Reported measurements

## Pb2CuCl2(OH)4 (diaboleite, P4mm, Z = 1, X-ray powder diffraction)
Measured results
cell volume V: 189.3 Å³

## U6Co (U6Mn type, I4/mcm, 28 atoms per cell)
Measured results
cell volume V: 559.2 Å³

## C3H7O2N (P212121, Z = 4, 23 K, diffraction)
Measured results
cell volume V: 421.2 Å³

## Na4BeAlSi4ClO12 (I-4, 46 atoms per cell, 338 K, diffraction)
Measured results
cell volume V: 659 Å³

## Fe17Gd2 (Th2Zn17 type, R-3m, hexagonal axes, 57 atoms per cell)
Measured results
cell volume V: 784.5 Å³

## NaYS2 (α-NaFeO2 type, R-3m, hexagonal axes, Z = 3, X-ray diffraction)
Measured results
cell volume V: 271.2 Å³

## V2Cu3O8 (P-1, Z = 1, diffraction)
Measured results
cell volume V: 155.7 Å³

## Co3W (DO19, P63/mmc, 8 atoms per cell)
Measured results
cell volume V: 93.53 Å³

## UGa5Fe (HoGa5Co type, P4/mmm, Z = 1)
Measured results
cell volume V: 122.3 Å³

## Li2Se (antifluorite, Fm-3m, Z = 4)
Measured results
cell volume V: 216.2 Å³

## CeNiC2 (orthorhombic Amm2, Amm2, Z = 2, 293 K, single crystal XRD)
Measured results
cell volume V: 108.5 Å³

## CdSe (wurtzite, P63mc, 4 atoms per cell)
Measured results
cell volume V: 112.1 Å³

## EuRu2P2 (ThCr2Si2 type, I4/mmm, Z = 2)
Measured results
cell volume V: 174.9 Å³

## NbTe4 (tP10 subcell, P4/mcc, Z = 2, subcell of the true structure)
Measured results
cell volume V: 288.8 Å³

## ZnAl2Se4 (I-4, 14 atoms per cell, powder X-ray diffraction)
Measured results
cell volume V: 336.2 Å³

## YbSmSe3 (Cmcm, Z = 4, diffraction)
Measured results
cell volume V: 511.5 Å³

## Ni2MnGa (cubic austenite, Fm-3m, 16 atoms per cell)
Measured results
cell volume V: 197.4 Å³

## NbPd3 (I4/mmm, 8 atoms per cell, diffraction)
Measured results
cell volume V: 120 Å³

## PbO (Pbcm, 8 atoms per cell, diffraction)
Measured results
cell volume V: 154.4 Å³

## CaCO3 (R-3c, hexagonal axes, 30 atoms per cell, diffraction)
Measured results
cell volume V: 366.1 Å³

## Rb (Im-3m, 2 atoms per cell, 90 K, diffraction)
Measured results
cell volume V: 177.1 Å³

## CeCuS2 (P21/c, Z = 4, diffraction)
Measured results
cell volume V: 326.3 Å³

## CsMnCl3 (CsMnCl3-I, rhombohedral, R-3m, hexagonal axes, Z = 9)
Measured results
cell volume V: 1262 Å³

## NaH4CSNO2 (C2/c, Z = 8, diffraction)
Measured results
cell volume V: 997.8 Å³

## Sr6Li23 (Fm-3m, Z = 4, diffraction)
Measured results
cell volume V: 3295 Å³

## TbMgSn (I4/mmm, Z = 4, powder X-ray diffraction)
Measured results
cell volume V: 305.1 Å³

## CoH8C6N6O2 (C2/m, Z = 2, 293 K, diffraction)
Measured results
cell volume V: 504.9 Å³

## K2CuSi4O10 (P21/m, Z = 4, diffraction)
Measured results
cell volume V: 961.4 Å³

## CuAl2O4 (spinel, Fd-3m, Z = 8, single crystal, synthetic, single-crystal XRD)
Measured results
cell volume V: 527.3 Å³

## Ag3BiO3 (I41, Z = 16, diffraction)
Measured results
cell volume V: 1772 Å³

## TiPd3 (P63/mmc, 16 atoms per cell)
Measured results
cell volume V: 233.9 Å³

## Tb6FeSb2 (Fe2P type, P-62m, 9 atoms per cell, powder XRD)
Measured results
cell volume V: 242.7 Å³